Compound  Symmetry  Case  Theory  Remark  Result  experiment
rhombohedral K2SrNb6Cl18  R-3  -  HSE06 hybrid DFT  -  calculated energy band gap 1.56 eV  -
trigonal Pb2Bi2Se5  P-3m1  -  HSE06 + spin-orbit coupling  -  a-axis electrical conductivity per relaxation time σ/τ of the undoped material at 300 K 0.0026 ×10¹⁸ per Ω m s; a-axis electrical conductivity per relaxation time σ/τ of the undoped material at 600 K 0.17 ×10¹⁸ per Ω m s; a-axis electrical conductivity per relaxation time σ/τ of the undoped material at 900 K 0.94 ×10¹⁸ per Ω m s; intrinsic σ/τ along c at 300 K 0.00089 ×10¹⁸ per Ω m s; intrinsic σ/τ along c at 600 K 0.059 ×10¹⁸ per Ω m s; intrinsic σ/τ along c at 900 K 0.33 ×10¹⁸ per Ω m s  -
Tl4SnSe8  R3m  -  PET-MAD-S 1.6 (machine-learned potential)  -  C11 54.74 GPa; C12 32.19 GPa; C13 26.18 GPa; C33 67.49 GPa; C44 -0.70 GPa  -
Mn3Te2Se2  C2/m  -  r2SCAN meta-GGA  -  maximum spin moment within an atomic sphere 4.01 μ_B  -
Rb2MoWCl12  R-3m  +3% biaxial strain in the (0001) plane  DFT (PBEsol)  -  spin polarization near EF 67.52 %; largest single-site spin moment (m_max) 1.066 μ_B; ΔE vs. the undeformed cell 2.110 meV/atom; half-trace of the in-plane stress tensor (compression negative) 0.431 GPa  -
tetragonal V5B2P  I4/mcm  -  r2SCAN meta-GGA  -  mean V Bader volume 9.7 Å³; mean B Bader volume 10.2 Å³; mean P Bader volume 16.9 Å³  -
trigonal BaCaFe4O8(0001) surface  P-31m  terminated by a half layer of BaO2, with 2 Fe beneath  r2SCAN+U  -  surface energy per unit area 1.31 J/m2  -
monoclinic TlFeCl4  P2_1/m  -  r2SCAN+U+rVV10  -  splitting between the top valence band and the next same-spin band 0.00 eV  -
Sm4GaSbS9  Aea2  -  HSE06 hybrid DFT  -  volume per atom 22.9 Å3/atom  volume = 22.52 Å³/atom (293 K, diffraction)
triclinic Mn2(CO3)3  P-1  -  r2SCAN+U  -  hydrostatic pressure coefficient of the energy gap 43.2 meV/GPa; calculated volumetric deformation potential of the energy gap -1.26 eV; calculated volume deformation potential of the minimum direct band gap -1.30 eV; fractional change in magnetic moment per fractional change in volume 0.12; bulk modulus B 29.1 GPa  -
NbCo3In2  P4/mmm  -  r2SCAN meta-GGA  -  niobium electric field gradient (Vzz) 5.77 ×10²¹ V/m²; electric field gradient asymmetry η at the niobium nucleus 0.00; Nb quadrupolar coupling magnitude 44.7 MHz; highest pure quadrupole resonance frequency of niobium 7.44 MHz; indium electric field gradient (Vzz) -5.82 ×10²¹ V/m²; electric field gradient asymmetry η at the indium nucleus 0.00  -
hexagonal Yb2Co12P7  P-6  -  r2SCAN meta-GGA  -  magnetic moment per atom 0.36 μB/atom  -
orthorhombic Mg3Au3Ga8  Immm  -  r2SCAN meta-GGA  -  bandwidth of hyperbolic dispersion 0.00 eV; average interband ε₂ between 800 and 2500 nm 54  -
scheelite-type YVO4  I41/a  Mg on Y's site  HSE06 hybrid DFT  further charges may be stable  trap level Et − Ev (0/1+) 0.01 eV; trap depth Ec − Et (0/1+) 4.39 eV; trap level Et − Ev (1−/0) 0.69 eV; trap depth Ec − Et (1−/0) 3.71 eV  -
monoclinic NbMoSi4P8  Pm  -  r2SCAN+D4  -  ρ_calc 3.45 g cm⁻³; decomposition energy (negative if stable) 27 meV/atom; Fermi-level density of states 0.21 per eV per atom  -
trigonal Sc3AsP2  P-3m1  -  r2SCAN meta-GGA  -  nearest-neighbour bond length d(Sc–P) 2.66 Å; nearest-neighbour bond length d(Sc–As) 2.72 Å  -
orthorhombic Cs2Fe2P3O8F7  Aea2  -  r2SCAN+U  -  splitting between the top valence band and the next same-spin band 0.03 eV  -
triclinic P4S10  P-1  -  r2SCAN+rVV10  -  shear modulus G 5.8 GPa; Young's modulus 14.7 GPa; Poisson ratio 0.26; ρ_calc 2.11 g cm⁻³; bulk modulus B 10.2 GPa; universal anisotropic index 1.3  density = 2.09 g/cm³ (290 K)
tetragonal MgZn2WN4  I-42m  negative charge carriers (e⁻)  HSE06 + spin-orbit coupling  -  S at carrier concentration 1e+18 cm⁻³ and T = 300 K -464 μV/K; S at carrier concentration 1e+19 cm⁻³ and T = 300 K -270 μV/K; S at carrier concentration 1e+20 cm⁻³ and T = 300 K -106 μV/K; S at carrier concentration 1e+21 cm⁻³ and T = 300 K -45 μV/K  -
orthorhombic Bi3InS6  Cmc2_1  -  r2SCAN+rVV10  -  Pugh's ratio B/G 3.01; longitudinal wave speed cL 3.64 km s⁻¹; shear wave velocity 1.75 km s⁻¹; Debye-averaged speed of sound 1.97 km s⁻¹; Debye characteristic temperature 200 K; minimum lattice thermal conductivity 0.46 W m-1 K-1  -
perovskite NdScO3  -  -  r2SCAN+D3  of the electrons alone, at long wavelengths  RI 2.13; refractive index anisotropy (Δn) 0.0548  NdScO3 (Pnma): refractive index = 2.15 (film, ellipsometry at 400 nm)
SmBiO4  C2/c  -  r2SCAN meta-GGA  -  electron effective mass 0.39 m_e  -
monoclinic NiRu2  C2/c  -  r2SCAN meta-GGA  -  ωp 4.10 eV; root-mean-square Fermi velocity 2.81 ×10⁵ m/s; electrical resistivity times electron MFP 9.43 ×10⁻¹⁶ Ω m²; lowest plasma frequency ωp 3.89 eV; largest intraband plasma frequency 4.42 eV; product of bulk resistivity and mean free path (ρ0λ) along the optimal axis 7.95 ×10⁻¹⁶ Ω m²  -
rhombohedral NiHfF6  R-3  at 600 K  r2SCAN+U  -  third-order anharmonic force in classically sampled thermal configurations as a percent of the harmonic force 28; percent of heat-carrying phonon scattering due to four-phonon processes 25; coherence contribution to lattice thermal conductivity in percent 22  -
tetragonal MgCdSe2  I-42d  -  r2SCAN+rVV10  -  ρ_calc 4.50 g cm⁻³; decomposition energy (negative if stable) 13 meV/atom; crystal binding energy relative to isolated atoms 3.22 eV/atom  -
monoclinic Ba2NiPoO6  C2/m  -  r2SCAN+U shifted to the HSE06 gap  -  n (λ = 589 nm, E at 12° to a) 2.30; refractive index n along [010] at λ = 589 nm 2.31; refractive index n for 589 nm light polarised at 33° to the c axis 2.33  -
Li2In2SiS6  Cc  -  r2SCAN meta-GGA  -  a 12.170 Å; b 7.077 Å; c 12.150 Å; lattice angle β 110.04 degrees  a = 12.074, b = 7.022, c = 12.08 Å (single crystal, 296 K, single-crystal diffraction, on the paper's own axes)
orthorhombic Y6Fe2Bi  Immm  -  r2SCAN meta-GGA  -  magnetization 0.089 T; spin polarization P at the Fermi energy -10 %  -
cubic Ba2ZnPaO6  Fm-3m  -  r2SCAN meta-GGA  -  ΔEf -2.91 eV/atom  -
C14 YOs2  -  -  DFT (PBE)  -  a 5.318 Å; c 8.874 Å  a = 5.307, c = 8.786 Å (MgZn2 type (C14))
Y2AuGa8  P4/mmm  -  r2SCAN meta-GGA  -  unscreened Drude ħω_p 5.21 eV; smallest principal Drude plasma energy ħω_p 3.89 eV; ħω of the lowest plasmon 13.97 eV; plasmonic figure of merit −ε′/ε″ at 633 nm 0.25; solar energy absorption of an opaque layer 29 %; visible light transmittance of a 10 nm film 14 %  -
MoO3  Pna21  self-trapped electron  r2SCAN meta-GGA  no self-trapped carrier was found  self-trapping energy EST 0.00 eV  -